[r²SCAN] RbAgC2 (P42/mmc): average volume per atom = 27 Å3/atom
[r²SCAN] AgRuO4 (I-4): average volume per atom = 16 Å3/atom
[r²SCAN] Cs4AgBr2Cl (P4/mmm): average volume per atom = 49 Å3/atom
[r²SCAN] Y4Pt3Sn (Pmm2): average volume per atom = 23 Å3/atom
[r²SCAN] Ca3PtIn3Sn2 (P-62m): average volume per atom = 25 Å3/atom
[r²SCAN] PtAg3 (P4/mmm): average volume per atom = 17 Å3/atom
[r²SCAN] AgMg2AlSe4 (I-42m): average volume per atom = 25 Å3/atom
[GGA-PBEsol] nickel trialuminide (Pmmm), -2.4% biaxial strain in the (010) plane: average volume per atom = 13 Å3/atom
[r²SCAN] Ag8TeF6 (R-3): average volume per atom = 16 Å3/atom
[r²SCAN] CaFe5As3 (P2_1/m): average volume per atom = 15 Å3/atom; vs lab value: volume 14.78 Å³/atom (293 K, diffraction)
[r²SCAN] La2Pd3GaAs4 (P-4m2): average volume per atom = 20 Å3/atom
[r²SCAN] Tb8P2Se7 (P-31m): average volume per atom = 25 Å3/atom
[r2SCAN+rVV10] SnSb2TeSe3 (P1): average volume per atom = 29 Å3/atom
[r²SCAN] BaMgAuAl2 (Imm2): average volume per atom = 24 Å3/atom
[r2SCAN+rVV10] CsPbPuI6 (P312): average volume per atom = 51 Å3/atom
[r²SCAN] NbNiB2 (Pnma): average volume per atom = 10 Å3/atom
[SevenNet-l3i5 (machine-learned potential)] KAgC2 (P4/mmm): average volume per atom = 25 Å3/atom
[r2SCAN+rVV10] Sr4Bi6Se13 (P2_1/m): average volume per atom = 29 Å3/atom; vs lab value: volume 28.90 Å³/atom (293 K, diffraction)
[HSE] Ir5Co (P4/mmm): average volume per atom = 14 Å3/atom
[r²SCAN] ordered Sr0.5Ca0.5VO3 (Pmn2_1): average volume per atom = 11 Å3/atom
[GGA-PBEsol] orthorhombic dichromium boride: average volume per atom = 9 Å3/atom; vs lab value: Cr2B (I4/mcm): volume 9.67 Å³/atom (diffraction)
[LDA] InAl2NAs2 (Imm2): average volume per atom = 19 Å3/atom
[GGA-PBEsol] HfNbTi2C4 (P2/m): average volume per atom = 11 Å3/atom
[HSE] LiCuIn2Te2Se2 (Fmm2): average volume per atom = 28 Å3/atom